single-layer antimonene/Ru(0001) interface | r2SCAN+rVV10 | Wad (unrelaxed) 1.90 J/m2 | vertical distance between the monolayer and the surface 2.41 Å | contact work function 5.12 eV | vacuum level with the sheet relative to that without it -0.690 eV
Cs2BeZrSe4 in Fddd | r2SCAN+rVV10 | main component Vzz of the EFG tensor at Cs 5.98 ×10²¹ V/m² | electric field gradient asymmetry η at the cesium nucleus 0.75 | modulus of the cesium nuclear quadrupole coupling e²Qq/h 0.496 MHz | highest zero-field quadrupole resonance frequency of the Cs nuclei 0.100 MHz | main component Vzz of the EFG tensor at Be -0.076 ×10²¹ V/m² | electric field gradient asymmetry η at the beryllium nucleus 0.03
Li2AcAlS4 in P3121 | DFT (r2SCAN) | 1/α at 30.4 nm (TDDFT) 191.3 nm | 1/α at 58.4 nm (TDDFT) 13.2 nm | R(30.4 nm) from TDDFT 0.25 % | R(58.4 nm) from TDDFT 7.2 %
Ti2RuPd in P4/mmm | DFT (r2SCAN) | L* 73 | a* value 3 | b* -4 | chroma C* 5
Sc3TaCo4 in P4/mmm | DFT (r2SCAN) | bulk modulus B 125 GPa
chalcopyrite BeSiN2 in I-42d, V on Be's site | hybrid DFT (HSE06) | acceptor ionization energy (0/−) 4.86 eV | transition level ε(0/−) measured down from the CBM 0.01 eV
PtSnTe4 in P2/m | r2SCAN+rVV10 | C44 35.7 GPa | C55 23.7 GPa | C66 11.6 GPa | C15 3.9 GPa | C25 -13.6 GPa | C35 11.1 GPa
rhenium trioxide in P4/mmm | r2SCAN+rVV10 | atomic volume 13 Å³ per atom [expt.: ReO3 (Pm-3m): volume = 13.02 Å³/atom (diffraction)]
lanthanum indate in P63cm | DFT (r2SCAN) | theoretical Eg of the non-polar reference phase 2.72 eV
SnGe5Se12 in C2 | hybrid DFT (HSE06) | theoretical band gap 2.6 eV
monoclinic yttrium oxytungstate, calculated at 300 K | DFT (r2SCAN) | κL 4.7 W/mK | phonon thermal conductivity of the isotopically pure crystal 4.7 W/mK | phonon thermal conductivity κph in grains of size 100 nm 3.2 W/mK | thermal diffusivity α (lattice only) 1.9 mm²/s | constant-volume heat capacity 2.53 MJ/(m³ K) | specific-heat-weighted anharmonic phonon linewidth in percent of frequency 1.9
SrLaLiSTe2 in Cmcm | DFT-PBEsol | formation energy -1.6 eV per atom
Ba3BiFe2O9 in P-3m1 | r2SCAN+U | Fermi-level DOS projected onto Ba 5d orbitals (per eV per Ba atom) 0.001 | Fermi-level DOS projected onto Bi 6s orbitals (per eV per Bi atom) 0.024 | Fermi-level DOS projected onto Bi 6p orbitals (per eV per Bi atom) 0.010 | Fermi-level DOS projected onto Fe 3d orbitals (per eV per Fe atom) 0.10 | Fermi-level DOS projected onto O 2p orbitals (per eV per O atom) 0.089
SrFe4O8 in P-1 | r2SCAN+U | mean atoms-in-molecules (AIM) charge on Sr 1.70 e | mean atoms-in-molecules (AIM) charge on Fe 1.92 e | mean atoms-in-molecules (AIM) charge on O -1.17 e
CuAlW2O8 in C2/c, no spin | DFT (r2SCAN) | atomic volume 10 Å³ per atom
Y2PtAg in Amm2 | BEEF-vdW | atomic volume 24 Å³ per atom
TlBa2NpO6 in C2/m | DFT (r2SCAN) | E_hull 84 meV atom⁻¹ | energy of cohesion 5.43 eV per atom | crystal density 7.34 g/cm^3 | formation energy with SOC -2.694 eV per atom
BABF in P-62c | DFT (r2SCAN) | G-modulus 43 GPa | Young's modulus 109 GPa
CaRh6Ge4 in P-6m2 | DFT (r2SCAN) | C11 282 GPa | C12 131 GPa | C13 145 GPa | C33 254 GPa | C44 92.9 GPa
Co6OF11 in P1 | r2SCAN+U | effective hole mass at 16 degrees from the direction perpendicular to the a–c plane 20 m0 | mh* (16° from a) 28 m0
NZP-type SrZr4(PO4)6, Cl-on-O substitution, 18f site at (0.06, 0.22, 0.4) | r2SCAN with HSE06 band edges | transition level ε(+/−) measured from the VBM 4.24 eV | transition level ε(+/−) measured down from the CBM 2.18 eV
Zr3CoNi2Al3 in P-62m, (10-10) surface, 17.6 Å film | hybrid DFT (HSE06) | D(E) averaged from about 0.2 eV below to about 0.2 eV above EF 0.523 states/eV per atom
YCr2SiC in Cmcm, (0 0 1)-oriented surface, outermost layer Cr, subsurface C | DFT (r2SCAN) | workfunction 3.8 eV
Ca3TaNb2N6 in C2/m | DFT (r2SCAN) | tantalum 5d occupation number per atom 2.9 | mean energy of the filled tantalum 5d states measured from the Fermi level -4.91 eV | niobium 4d occupation number per atom 3.2 | mean energy of the filled niobium 4d states measured from the Fermi level -4.31 eV | nitrogen 2p occupation number per atom 4.3 | mean energy of the filled nitrogen 2p states measured from the Fermi level -4.48 eV